First-principles data

DFT (r2SCAN) gives Mo1 Nb2 Ta4 (P-1) a C11 of 262 GPa, a C12 of 173 GPa, a C13 of 164 GPa, a C22 of 268 GPa, a C23 of 172 GPa and a C33 of 273 GPa. r2SCAN with HSE06 band edges predicts that the V_Ca defect in Ca1 S4 Y2 (Pnma) (remark: further charges may be stable) has a 0–0 transition energy for electron capture starting from charge state +2 of 1.49 eV and a classical electron capture barrier for charge state +2 of 0.01 eV. SevenNet-0 (machine-learned potential) predicts that Fe5 Ga2 Si1 (I4/mmm) has an E_form of -0.27 eV per atom. PET-OMat-S (machine-learned potential) predicts that Ag1 Mg1 Y2 (P4mm) (remark: without LO-TO splitting) has a maximum zone-center phonon frequency (no LO-TO splitting) of 228 cm-1. DFT (r2SCAN) predicts that O7 Ti2 V2 (Fd-3m) has an E_form of -2.84 eV per atom. B3LYP gives zinc-blende InAs (F-43m) an ωTO(Γ) of 201 cm-1. Experiment gives it a zone-centre TO phonon of 6.57 THz (cubic). r2SCAN+rVV10 predicts that Cs1 K2 Te2 (P2_1/m) has an electron occupation of the 5p subshell per cesium atom of 6.0, a DOS-weighted average of E − EF over occupied Cs 5p states of -10.04 eV, an electron occupation of the 3p subshell per potassium atom of 6.0, a DOS-weighted average of E − EF over occupied K 3p states of -14.95 eV, an electron occupation of the 5s subshell per tellurium atom of 1.9 and a DOS-weighted average of E − EF over occupied Te 5s states of -10.51 eV. hybrid DFT (HSE06) gives TaBiO5 (C2/c) a calculated band gap of 2.70 eV. DFT (r2SCAN) predicts that Ag3 Cl2 F6 Os1 (C2/m) has a shortest Os–F distance of 1.89 Å and a shortest Ag–Cl distance of 2.47 Å. r2SCAN with HSE06 band edges predicts that Sn on AlGaAs2(110) (remark: this method failed a lab check: a barrier's change between two contacts on one III–V crystal; this method failed a lab check: a barrier's change between two nitrides or other such compounds on Si or Ge) has an n-type barrier height of 0.96 eV and a p-type barrier height of 0.78 eV. hybrid DFT (HSE06) predicts that Ag1 Bi2 S5 Sn1 (Cmc2_1) has a bandgap calculated with spin–orbit coupling (SOC) of 0.00 eV. r2SCAN + spin-orbit coupling gives Ba1 Sn1 Zn1 (P6_3/mmc) (remark: The undoped crystal's own electrons and holes change the coefficient by 10 μV/K or more up to 10²⁰ per cm³ at 300 K, up to 10²⁰ at 600 K and up to 10²¹ at 900 K, and the second set's often at heavier doping and lower temperature too. Those values, of which some even have their sign reversed, hang on the overlap, and on giving electrons and holes the same relaxation time. r2SCAN can close a real gap) a ni at 300 K of 3.2e+20 per cm³, a ni at 600 K of 3.6e+20 per cm³ and a ni at 900 K of 4.3e+20 per cm³. DFT (r2SCAN) gives Cu5 Pd6 Si1 (Cmmm) a g(EF) of 0.19 per eV per atom. r2SCAN+rVV10 gives Fm-3m barium fluoride (111) grown on Fm-3m copper(111) (remark: an idealized interface; this method failed its lab check) a frozen-ion inverse interfacial capacitance of -0.5 m²/F and an interface contribution to EOT (frozen ions) of -0.2 Å. r2SCAN+rVV10 and r2SCAN gives B2 F8 Ge1 (C2) a highest thickness-shear piezoelectric coupling K² of 19.1 %, a maximum e31,f of 0.75 C/m2 and a maximum energy harvesting figure of merit of 3.7 GPa. DFT (r2SCAN) predicts that As2 Ir1 Rh1 Ti2 (Pm) has a hole effective mass at 15° from the c axis of 0.76 m0, a hole effective mass at 15° from the normal to the bc plane of 0.80 m0 and an effective hole mass parallel to b of 0.83 m0. DFT (r2SCAN) gives a-Al2O3-ZrO2-SiO2-Ta2O5 (molar ratio 55.2:22.4:17.6:4.8) (remark: a learned potential made the glass) a static dielectric constant of 10.391. HSE06+D3 gives C7H6N2 (P21) (at 1 GPa) (remark: doubtful) a hole effective mass (harmonic mean over directions) of 4.880 m0. r2SCAN+rVV10 gives Cu1 Mo1 O6 Te1 (P2_12_12) a magnitude of the spin contribution to the copper magnetic moment in the presence of SOC of 0.70 μB and a total spin magnetic moment with spin-orbit coupling of 1.00 μB per formula unit. DFT (r2SCAN) gives Cu1 Rh2 Sb1 (I4/mmm) an average net Bader charge per Rh atom of -0.44 e, an average net Bader charge per Cu atom of 0.25 e and an average net Bader charge per Sb atom of 0.63 e. GFN1-xTB (tight binding) predicts that hexagonal-diamond Ge (P6_3/mmc) (+2% uniaxial strain along [1-100], other dimensions held) has a strain energy per atom of 3.440 meV atom⁻¹ and a σ_uniaxial (tensile > 0) of 2.239 GPa. DFT (PBEsol) predicts that Nb1 Pt6 Ti1 (P4/mmm) has a mean atomic volume of 15.1 Å^3/atom. DFT (r2SCAN) gives HoPd3S4 (Pm-3n) an average net Bader charge per Ho atom of 2.02 e, an average net Bader charge per Pd atom of 0.30 e and an average net Bader charge per S atom of -0.73 e. r2SCAN+rVV10 gives alpha-GaO(OH) a mean atomic volume of 8.1 Å^3/atom. Measurements on GaO(OH) (Pnma) find a volume of 8.21 Å³/atom (303 K, diffraction). r2SCAN+rVV10 gives Cs5 P1 Te1 (P4/mmm) a calculated band gap of 0.33 eV. DFT (r2SCAN) predicts that Co8 Mn1 (I4/mmm) has a mean atomic volume of 11.1 Å^3/atom. DFT (r2SCAN) gives C3 Hf1 Zr3 (Pm-3m) a mean atomic volume of 14.6 Å^3/atom. DFT (r2SCAN) predicts that Cs5InTa6F36 (P1) has a shear modulus μ of 7 GPa and an E-modulus of 17 GPa. DFT (PBEsol) gives the (101) face of Pt5 Ti4 Zn1 (P4/mmm) (11.1 Å film) a work function of 4.29 eV. r2SCAN + spin-orbit coupling predicts that electrons in Hg2ZnS3 (Cmc21) (remark: The undoped crystal's own electrons and holes change the coefficient by 10 μV/K or more up to 10¹⁸ per cm³ at 900 K, and the second set's often at heavier doping and lower temperature too. Those values hang on the gap, and on giving electrons and holes the same relaxation time. r2SCAN usually makes a gap too narrow. HSE06 gives these bands a gap of 1.25 eV) has a maximum power factor divided by relaxation time at 300 K of 1.1 ×10¹⁰ W/(m K² s), a maximum power factor divided by relaxation time at 600 K of 3.1 ×10¹⁰ W/(m K² s) and a maximum power factor divided by relaxation time at 900 K of 5.6 ×10¹⁰ W/(m K² s). DFT (r2SCAN) predicts that Fe1 Ge4 La2 Ni1 (Amm2) has a magnetic moment per atom of 0.00 μB/atom. DFT (r2SCAN) predicts that MgCoRuGe (F-43m) has a real relative permittivity (n² − k²) at 633 nm of -3.0 and an imaginary part of the dielectric function at 633 nm of 19.